Co2CaP2 [I4/mmm] by r2SCAN (remark: the magnetic order is undecided) => maximum magnetic moment on an individual atom 0.74 Bohr magnetons, net magnetization 0.23 T, absolute value of the spin polarization at EF 21 %, FM stabilisation energy against the most favourable competing order 4 meV per magnetic atom; vs experiment: ordered moment = 0.32 μB (collapsed tetragonal, powder, for Co, neutron diffraction)
HfNi9Si2 [P4/mmm] by r2SCAN => shear modulus of elasticity 102 GPa, Young's modulus (Y) 264 GPa, transverse contraction ratio 0.30, volumetric mass density 9.49 g/cm³, K 223 GPa, elastic anisotropy (universal index) 0.59
GaNi12Si3 [P4/mmm] by r2SCAN => elastic stiffness constant C11 342 GPa, elastic stiffness constant C12 173 GPa, elastic stiffness constant C13 174 GPa, elastic stiffness constant C33 342 GPa, elastic stiffness constant C44 141 GPa, elastic stiffness constant C66 141 GPa
tetragonal Ga2AsP(100) [zincblende (110)]/cubic GaAs(110) stack by HSE06 (remark: not checked against measurements) => barrier height for holes going from Ga2AsP to GaAs -0.23 eV, barrier height for electrons going from GaAs to Ga2AsP 0.20 eV
FeSn2 [C2/m] by r2SCAN => first-neighbor distance r(Fe–Fe) 2.43 Å, shortest Fe–Sn bond length 2.64 Å
RbAgI4 [C2/m] by r²SCAN+rVV10 => ΔEf -0.62 eV per atom
AgC5O3NH4S [C2] by r²SCAN+rVV10 => bulk elastic modulus 31 GPa
Mg3ZrPd4 [P4/mmm] by BLYP (remark: doubtful: it includes the strain energy of another functional's geometry) => ΔEf -0.76 eV per atom
AuSr2Sb [Fm-3m], n-type conduction by r²SCAN with spin–orbit coupling (remark: The undoped crystal's own electrons and holes change the coefficient by 10 μV/K or more up to 10¹⁸ per cm³ at 600 K and up to 10¹⁹ at 900 K, and the second set's often at heavier doping and lower temperature too. Those values hang on the gap, and on giving electrons and holes the same relaxation time. r2SCAN usually makes a gap too narrow. HSE06 gives these bands a gap of 0.70 eV) => largest ratio of power factor to scattering time at room temperature with a thermopower of at least 100 μV/K in magnitude 47 ×10¹⁰ W/(m K² s)
Bi4GdO8 [Cm] by r2SCAN => total magnetic moment per atom 0.00 μB/atom
Na2PrHoSe4 [P2/m] by r²SCAN+rVV10 => electron effective mass 0.52 m₀
FeLuSr2O6 [Fm-3m] by HSEsol (remark: not the ground state) => lowest ω_opt(Γ) (< 0 if imaginary) -114.8 cm⁻¹
Ag2YSb2 [Cmcm] by r2SCAN => imaginary dielectric function ε2 (interband only) at 3 eV 15, imaginary dielectric function ε2 (interband only) at 5 eV 6.4
rhombohedral NaYS2(10-14)/tetragonal BaHfN2(001) stack by r²SCAN+rVV10 with HSE06 band edges => barrier height for holes going from NaYS2 to BaHfN2 -0.412 eV, barrier height for electrons going from BaHfN2 to NaYS2 0.627 eV
L12 AgPt3 [Pm-3m], dilute Pd impurity by r2SCAN (remark: it replaces Ag) => solution energy referenced to the solute chemical potential at saturation -0.29 eV, change in volume on solute incorporation -1.9 Å³ per solute atom
GaAg2Ca4 [R-3m] by r2SCAN => bulk elastic modulus 32 GPa